According to PBEsol, NaAgIn4Sn [P4/mmm] has a V/N of 25 Å³ per atom.
At the SCAN level, InGa₂AlAs₄ [P4̄m2, No. 115] shows a V/N of 24 Å³ per atom.
At the r2SCAN level, magnesium germanium nitride (MgGeN₂) [P3m1, No. 156] (-3% biaxial strain in the (0001) plane) shows a V/N of 11 Å³ per atom.
At the r²SCAN+rVV10 level, LaAs [Pm-3m] shows a V/N of 26 Å³ per atom. When LaAs (Fm-3m) is measured, the volume is 29.09 Å³/atom (diffraction).
According to r2SCAN, AlB2 [P6/mmm] has a V/N of 8 Å³ per atom.
At the r2SCAN level, AgBa2F6 [I4/mmm] shows a V/N of 16 Å³ per atom.
At the SevenNet-0 (machine-learned potential) level, sphalerite (zinc(II) sulfide) (-1.2% biaxial strain in the (001) plane) shows a V/N of 20 Å³ per atom. Experimentally, unstrained ZnS (F-43m) has a volume of 19.78 Å³/atom (diffraction).
At the r²SCAN+rVV10 level, TlHgAu(CN)3 [C2/m] shows a V/N of 19 Å³ per atom.
According to r²SCAN+rVV10, Ba₄Sb₃Te₅F₇ [P3m1, No. 156] has a V/N of 26 Å³ per atom.
According to r2SCAN, body-centered cubic metallic lithium (+0.8% biaxial strain in the (001) plane) has a V/N of 21 Å³ per atom. Measurements on unstrained Li (Im-3m) find a volume of 21.63 Å³/atom (293 K, diffraction).
According to PET-OMAD-S (machine-learned potential), α-Sn [Fd-3m] (+4.5% biaxial strain in the (001) plane) has a V/N of 36 Å³ per atom. As measured, unstrained Sn (Fd-3m) has a volume of 34.19 Å³/atom (diffraction).
At the PBE level, potassium cobalt trifluoride (KCoF₃) [P4/mmm, No. 123] shows a V/N of 14 Å³ per atom. Experimentally, KCoF3 (Pm-3m) has a volume of 13.49 Å³/atom (diffraction).
At the PBE level, BeAl2Ni3 [P-3m1] shows a V/N of 11 Å³ per atom.
At the r²SCAN+rVV10 level, Ag₂SrGeS₄ [I4̄2m, No. 121] shows a V/N of 22 Å³ per atom.
At the PBEsol level, rutile stannic oxide (at 6 GPa) shows a V/N of 12 Å³ per atom. Experiment gives SnO2 (P42/mnm) at ambient pressure a volume of 11.91 Å³/atom (diffraction).
At the PBEsol level, delta-Al₃Ni₂ shows a V/N of 13 Å³ per atom.